PbCO3 [Pmmn] by SCAN => absorption edge at α = 10 μm⁻¹ 4.286 eV, reflectivity at 589 nm 13.74 %, index of refraction at 589 nm 2.178, extinction coefficient at 589 nm 0.000, index of refraction at 193 nm 2.337, extinction coefficient at 193 nm 1.266; vs lab value: PbCO3 (cerussite, Pnma): refractive index 2.08 (at 589 nm, single listed value)
tetragonal La-Pd-Ga compound LaPdGa3 [I4mm] by r²SCAN => elastic shear modulus 39.5 GPa, elastic modulus 103 GPa, Poisson's coefficient ν 0.31, D_calc 7.54 g/cm3, B 89.9 GPa, elastic anisotropy (universal index) 0.15
hexagonal La3CoWO6S3 [P63/m], point defect F_O, under the most favorable growth conditions for the defect by r²SCAN with HSE06 band edges (remark: further charges may be stable) => formation energy with the Fermi level at midgap 0.37 eV
Pb8SSe7 [Pmmm], neutral S-on-Se antisite (site 2 of 4), 32-atom cell, from the pure elements by r²SCAN+rVV10 => defect formation energy -0.1 eV
Mg3PdZn2 [Cmmm] by r²SCAN => CIELAB lightness L* 92, CIE a* 0.00, CIELAB b* (+ yellow, − blue) 2, chroma (C*ab) 2
iron(100) deposited on neodymium metaborate (10-1) by r²SCAN+rVV10 (remark: this method failed a lab check: work of separation) => interfacial work of separation 0.819 J/m^2
wurtzite MgO [P63mc] by BEEF-vdW => V/N 12 Å^3/atom; vs lab value: MgO (Fm-3m): volume 9.31 Å³/atom (296 K, diffraction)
AcNi2Ir3 [P6/mmm] by r²SCAN => ΔHf -0.4 eV atom⁻¹
hexagonal potassium cadmium telluride (K6CdTe4) [P63mc] by r²SCAN+rVV10 (remark: without LO-TO splitting) => maximum zone-center phonon frequency (no LO-TO splitting) 153 cm-1
tetragonal Mn-Pd-Au compound MnPd2Au [P4/mmm] by r²SCAN => resistivity–mean free path product along the worst axis 13.5 ×10⁻¹⁶ Ω m², spin polarization of the current 40 %
orthorhombic scandium telluride (Sc5Te2) [Cmcm] by r²SCAN+rVV10 => elastic shear modulus 34 GPa, elastic modulus 89 GPa
pentatungsten trisilicide/germanium(110) interface by r²SCAN with HSE06 band edges => n-SBH 0.595 eV, p-SBH 0.0573 eV
Ba2Pd4AuSn3 [P-4m2] by r²SCAN => spectral reflectance R(λ) at 450 nm 41 %, spectral reflectance R(λ) at 550 nm 50 %, spectral reflectance R(λ) at 633 nm 58 %, spectral reflectance R(λ) at 650 nm 60 %
tetragonal Rh-Cu-Ga compound RhCu2Ga [P4/mmm], +2% uniaxial strain parallel to [110] by r²SCAN => DOS near EF (about ±0.2 eV) 0.225 states/eV per atom, mean Fermi speed 6.810 10⁵ m/s, strain energy per atom 3.798 meV atom⁻¹, σ (uniaxial, tension positive) 4.577 GPa
Cs2PdH4 [P42/mnm] by r²SCAN+rVV10 => rms thermal displacement of Cs atoms parallel to c at 298 K 0.195 Å, root mean square atomic displacement (Cs, ⊥ c, 298 K) 0.180 Å, rms thermal displacement of Pd atoms parallel to c at 298 K 0.173 Å, root mean square atomic displacement (Pd, ⊥ c, 298 K) 0.158 Å, rms thermal displacement of H atoms parallel to c at 298 K 0.219 Å, root mean square atomic displacement (H, ⊥ c, 298 K) 0.234 Å
MgHfRuIr [F-43m] by r²SCAN => C_abs/V of a small sphere in water (400–700 nm) 16 μm²/μm³, C_abs/V of a small sphere in water (700–1350 nm) 7.0 μm²/μm³
Fe2BiSbO8 [Immm] by SevenNet-l3i5 (machine-learned potential) (remark: not the ground state) => VRH shear modulus G 67.44 GPa, isotropic Young's modulus in the Voigt–Reuss–Hill (VRH) scheme 177.7 GPa, maximum zone-centre vibrational frequency of the computational cell 662.6 cm-1, νH 0.317, vL (polycrystal) 6.213 km s⁻¹, isotropic aggregate VS 3.214 km s⁻¹
rhombohedral Cd4TeSe3 [R3m] by HSE => calculated band gap 0.9 eV
tetragonal Ti-Cu-In compound TiCuIn2 [P4/mmm] by r²SCAN => interband contribution to ε2 at 0.5 eV 48, interband contribution to ε2 at 0.75 eV 28, interband contribution to ε2 at 1 eV 18, interband contribution to ε2 at 1.25 eV 19, interband contribution to ε2 at 1.5 eV 18, interband contribution to ε2 at 2 eV 18
Pd5Cu3 [P4/mmm] by HSE => V/N 14 Å^3/atom
monoclinic C14H14ClN3O2 [P21] by r²SCAN+rVV10 => electron occupation of the 2p subshell per carbon atom 2.8, VBM-referenced center of mass of the occupied C 2p partial DOS -4.85 eV, electron occupation of the 1s subshell per hydrogen atom 0.7, VBM-referenced center of mass of the occupied H 1s partial DOS -5.24 eV, electron occupation of the 2p subshell per oxygen atom 4.5, VBM-referenced center of mass of the occupied O 2p partial DOS -3.45 eV
a-Fe56Ta20B24 (at.%) by r²SCAN (remark: a learned potential made the glass) => material density 10.2 g/cm3
tetragonal Y-Zn-In compound Y4ZnIn [P4/mmm] by r²SCAN => DOS(EF) 0.62 per eV per atom
rhombohedral sodium indium selenide (NaInSe2) [R-3m] by r²SCAN with spin–orbit coupling => undoped electrical conductivity over relaxation time at 900 K 0.0026 ×10¹⁸ per Ω m s